DFT results

Task: estimate the r2SCAN+rVV10 result for trigonal ZrTlLiBr6 (space group #163).
Answer: average volume per atom 32.1 Å3/atom

Q: What does hybrid DFT (HSE06) give for BeP2N4 (space group I-42d)?
A: The average volume per atom is 8.4 Å3/atom.

Task: estimate the DFT (r2SCAN) result for Pt2CuSn (space group I4/mmm).
Answer: average volume per atom 15.5 Å3/atom

Experimentally, unstrained CoSi2 (Fm-3m) has a volume of 12.87 Å³/atom (diffraction).
Q: What does DFT (r2SCAN) give for fluorite-type cobalt disilicide (space group #225) (biaxial ε_∥ = +1%, (110) plane)?
A: The average volume per atom is 12.7 Å3/atom.

Q: What does r2SCAN+SOC give for monoclinic Ni3CoLa4Ca2 (space group #8) (biaxial ε_∥ = -2%, (001) plane)?
A: The average volume per atom is 26.2 Å3/atom.

Task: estimate the DFT (r2SCAN) result for cubic ZnCuY2 (space group #225).
Answer: average volume per atom 21.7 Å3/atom

Task: estimate the DFT (r2SCAN) result for orthorhombic Zn5Cu6Ti (space group #65).
Answer: average volume per atom 12.7 Å3/atom

Task: estimate the r2SCAN+rVV10 result for hexagonal Bi5Rh4Ni (space group #187).
Answer: average volume per atom 20.4 Å3/atom

Q: What does r2SCAN+U give for tetragonal MoFeSbO6 (space group #102)?
A: The average volume per atom is 11.3 Å3/atom.

Q: What does r2SCANh give for monoclinic VSc4Y7N12 (space group #8)?
A: The average volume per atom is 13.1 Å3/atom.

Q: What does DFT (r2SCAN) give for MnFe8Pt3 (space group P2/m) (remark: not the ground state; doubtful: it relaxed to a cell whose proportions differ from the given one's by over 8%)?
A: The average volume per atom is 13.3 Å3/atom.

In experiments on unstrained Ge (Fd-3m), the volume is 22.64 Å³/atom (298 K, diffraction).
Q: What does PET-OMat-S (machine-learned potential) give for hexagonal-diamond Ge (space group P63/mmc) (+2.4% biaxial strain in the (0001) plane)?
A: The average volume per atom is 25.0 Å3/atom.

Task: estimate the DFT (r2SCAN) result for triclinic Mn8MoSc3 (space group #1).
Answer: average volume per atom 16.0 Å3/atom

Q: What does r2SCAN+rVV10 give for rhombohedral Ti3MnS8 (space group #166)?
A: The average volume per atom is 19.5 Å3/atom.

Q: What does DFT (r2SCAN) give for monoclinic Zr2Se3 (space group #11)?
A: The average volume per atom is 24.1 Å3/atom.

Task: estimate the DFT (LDA) result for tetragonal GaAlSe5 (space group #82) (at p = 1 GPa).
Answer: average volume per atom 22.7 Å3/atom

Q: What does DFT (r2SCAN) give for monoclinic NiTi2P (space group #11)?
A: The average volume per atom is 13.9 Å3/atom.

Task: estimate the HSE06+D3 result for rhombohedral SnPbTeSe (space group #160).
Answer: average volume per atom 29.1 Å3/atom

Task: estimate the r2SCAN+rVV10 result for orthorhombic InSr2TeSe5 (space group #36).
Answer: average volume per atom 28.2 Å3/atom

Q: What does r2SCAN+D3(BJ) give for monoclinic GeCl2Br2 (space group #15) (at p = 4.5 GPa)?
A: The average volume per atom is 24.5 Å3/atom.

Q: What does DFT (r2SCAN) give for Ba3CaLa2Cu6O13 (space group Cm)?
A: The average volume per atom is 14.2 Å3/atom.

Task: estimate the DFT (r2SCAN) result for trigonal RbK2GdP2O8 (space group #164).
Answer: average volume per atom 15.6 Å3/atom

Q: What does DFT (PBEsol) give for Al5P4Sb (space group I-4) (-3% biaxial strain in the (001) plane)?
A: The average volume per atom is 21.3 Å3/atom.

Q: What does vdW-DF give for tetragonal Zn2NiRu (space group #123)?
A: The average volume per atom is 13.5 Å3/atom.